{"compound": "BaSe2S", "space_group": "P-421m", "system": "-3% uniaxial strain along [100]", "method": "PBEsol+D3", "V/N [Å³/atom]": 25.7}
{"compound": "C6H2N6O2", "space_group": "P21/c", "observed": "volume 10.51 Å³/atom (100 K, diffraction)", "method": "r2SCAN+rVV10", "V/N [Å³/atom]": 10.1}
{"compound": "Rh-Ir-Al compound Rh4IrAl5", "space_group": "P4/mmm", "method": "DFT (r2SCAN)", "V/N [Å³/atom]": 13.2}
{"compound": "niobium vanadium silicide (NbVSi4)", "space_group": "P2", "method": "DFT (r2SCAN)", "V/N [Å³/atom]": 13.6}
{"compound": "Ti-Ta-Cu compound TiTaCu", "space_group": "P4/nmm", "system": "at a pressure of 9 GPa", "method": "rVV10", "V/N [Å³/atom]": 15.1}
{"compound": "Y5CoRh4", "space_group": "P4/mmm", "method": "DFT (r2SCAN)", "V/N [Å³/atom]": 19.9}
{"compound": "Cl2PPu2", "space_group": "R-3m", "method": "r2SCAN+rVV10", "V/N [Å³/atom]": 26.4}
{"compound": "Ti-Pt-Ga compound Ti3Pt2Ga2", "space_group": "C2/m", "method": "DFT (r2SCAN)", "V/N [Å³/atom]": 15.7}
{"compound": "lanthanum iridium silicide (La3Ir2Si3)", "space_group": "Cmcm", "method": "DFT (r2SCAN)", "V/N [Å³/atom]": 22.4}
{"compound": "Ni-Pd-Pt compound Ni4Pd3Pt2", "space_group": "C2/m", "method": "DFT (r2SCAN)", "V/N [Å³/atom]": 13.3}
{"compound": "Ba-Ir-In compound BaIrIn3", "space_group": "Pm-3m", "method": "DFT (r2SCAN)", "V/N [Å³/atom]": 28.1}
{"compound": "Nb2SSe", "space_group": "Pmm2", "system": "Pmm2 chemical order, 25% hetero-pairs", "method": "SevenNet-l3i5 (machine-learned potential)", "V/N [Å³/atom]": 17.4}
{"compound": "GeMnO5Y", "space_group": "P-1", "method": "r2SCAN+U", "V/N [Å³/atom]": 11.8}
{"compound": "Se6Sn2Te", "space_group": "C2/m", "method": "r2SCAN+rVV10", "V/N [Å³/atom]": 27.0}
{"compound": "rhodium gallium germanide (Rh2GaGe)", "space_group": "Fm-3m", "method": "optB88-vdW", "V/N [Å³/atom]": 14.3}
{"compound": "La-Ag-Au-Al compound La8AgAuAl2", "space_group": "I4/mmm", "method": "hybrid DFT (HSE06)", "V/N [Å³/atom]": 30.8}